1. hcp magnesium, under 6 GPa pressure: r²SCAN phonon resistivity ρph perpendicular to c at room temperature 3.607 micro-ohm cm, c-axis ρe-ph at room temperature 3.165 micro-ohm cm, λ 0.184, electron mean free path (EMFP) at room temperature 32.97 nm; vs experimental value: Mg (P63/mmc) at ambient pressure: resistivity = 3.94 μΩ cm (single crystal, along c, 300 K), electron–phonon coupling constant = 0.35 (recommended thermodynamic lambda); Mg (hcp, P63/mmc) at ambient pressure: resistivity = 4.48 μΩ cm (in the basal plane, 298 K)
2. α-tantalum hemicarbide, under 6 GPa pressure: r²SCAN phonon resistivity ρph perpendicular to c at room temperature 14.15 micro-ohm cm, c-axis ρe-ph at room temperature 11.24 micro-ohm cm, λ 0.190, electron mean free path (EMFP) at room temperature 18.84 nm; vs experimental value: Ta2C (P-3m1) at ambient pressure: resistivity = 49 μΩ cm (293 K)
3. VNbN2 (space group P-6m2): GGA-PBEsol (remark: doubtful) phonon resistivity ρph perpendicular to c at room temperature 26.98 micro-ohm cm, c-axis ρe-ph at room temperature 44.80 micro-ohm cm, λ 0.099, electron mean free path (EMFP) at room temperature 19.78 nm
4. MoSi2-type Hf₂Cu: GGA-PBEsol phonon resistivity ρph perpendicular to c at room temperature 22.53 micro-ohm cm, c-axis ρe-ph at room temperature 30.06 micro-ohm cm, λ 0.291, electron mean free path (EMFP) at room temperature 7.922 nm
5. AlB2-type scandium diboride (space group P6/mmm, No. 191): r²SCAN phonon resistivity ρph perpendicular to c at room temperature 8.458 micro-ohm cm, c-axis ρe-ph at room temperature 9.354 micro-ohm cm, λ 0.319, electron mean free path (EMFP) at room temperature 13.48 nm; vs experimental value: resistivity = 55 μΩ cm, resistivity = 55 μΩ cm (293 K, approximate, read from a figure)
6. vanadium monoselenide (VSe) (space group P6₃/mmc, No. 194), keeping the VP lattice: GGA-PBEsol phonon resistivity ρph perpendicular to c at room temperature 30.36 micro-ohm cm, c-axis ρe-ph at room temperature 14.98 micro-ohm cm, λ 0.495, electron mean free path (EMFP) at room temperature 4.341 nm
7. LaCuSi (space group P63/mmc): GGA-PBEsol phonon resistivity ρph perpendicular to c at room temperature 37.07 micro-ohm cm, c-axis ρe-ph at room temperature 147.8 micro-ohm cm, λ 0.271, electron mean free path (EMFP) at room temperature 8.229 nm
8. fluorite-type AuIn₂, (001) plane strained biaxially by -2%: GGA-PBEsol phonon resistivity ρph perpendicular to c at room temperature 7.412 micro-ohm cm, c-axis ρe-ph at room temperature 6.765 micro-ohm cm, λ 0.380, electron mean free path (EMFP) at room temperature 16.35 nm; vs experimental value: unstrained AuIn2 (Fm-3m): resistivity = 8 μΩ cm (295 K, quoted from Jan et al.)
9. Ta₂NbN₃ (space group P6̄2m, No. 189): r²SCAN phonon resistivity ρph perpendicular to c at room temperature 12.53 micro-ohm cm, c-axis ρe-ph at room temperature 13.29 micro-ohm cm, λ 0.126, electron mean free path (EMFP) at room temperature 30.67 nm
10. ZrAg (space group P4/nmm, No. 129), keeping the TiAg lattice: GGA-PBEsol phonon resistivity ρph perpendicular to c at room temperature 12.70 micro-ohm cm, electron mean free path (EMFP) at room temperature 10.39 nm
11. L12 scandium trialuminide, (111) in-plane biaxial strain of +2.4%, no out-of-plane cell relaxation: GGA-PBEsol phonon resistivity ρph perpendicular to c at room temperature 8.430 micro-ohm cm, c-axis ρe-ph at room temperature 8.184 micro-ohm cm, λ 0.245, electron mean free path (EMFP) at room temperature 17.23 nm
12. C15 ZrZn₂, -3% uniaxial deformation along [001], cell otherwise fixed: GGA-PBEsol phonon resistivity ρph perpendicular to c at room temperature 63.88 micro-ohm cm, c-axis ρe-ph at room temperature 64.18 micro-ohm cm, electron mean free path (EMFP) at room temperature 1.792 nm
13. hexagonal close-packed lithium, uniaxial [0001] strain of +1.5%: GGA-PBEsol phonon resistivity ρph perpendicular to c at room temperature 9.645 micro-ohm cm, c-axis ρe-ph at room temperature 10.13 micro-ohm cm, λ 0.357, electron mean free path (EMFP) at room temperature 10.61 nm; vs experimental value: unstrained Li (Im-3m): resistivity = 9.3 μΩ cm (293 K); unstrained Li (bcc, Im-3m): resistivity = 8.5 μΩ cm; unstrained Li (phase not stated): electron–phonon coupling constant = 0.25 (point-contact (transport-like) lambda, free-electron model, point-contact spectroscopy)
14. rock-salt titanium carbide, uniaxial [111] strain of -1.5%: r²SCAN phonon resistivity ρph perpendicular to c at room temperature 12.04 micro-ohm cm, c-axis ρe-ph at room temperature 10.89 micro-ohm cm, λ 0.208, electron mean free path (EMFP) at room temperature 23.06 nm; vs experimental value: unstrained TiC (Fm-3m): resistivity = 70 μΩ cm (ceramic, 293 K); unstrained TiC (NaCl type, Fm-3m): resistivity = 50 μΩ cm
15. fcc Ir (space group Fm-3m), +3.6% uniaxial strain along [001]: r²SCAN phonon resistivity ρph perpendicular to c at room temperature 5.639 micro-ohm cm, c-axis ρe-ph at room temperature 5.319 micro-ohm cm, λ 0.483, electron mean free path (EMFP) at room temperature 7.362 nm; vs experimental value: unstrained Ir (Fm-3m): resistivity = 4.71 μΩ cm (wrought metal), resistivity = 4.7 μΩ cm (polycrystal, 273 K, handbook value), electron–phonon coupling constant = 0.34 (by McMillan's formula)
16. D022 tantalum trialuminide: GGA-PBEsol (remark: doubtful) phonon resistivity ρph perpendicular to c at room temperature 24.33 micro-ohm cm, c-axis ρe-ph at room temperature 22.42 micro-ohm cm, λ 0.120, electron mean free path (EMFP) at room temperature 30.02 nm; vs experimental value: resistivity = 141.9 μΩ cm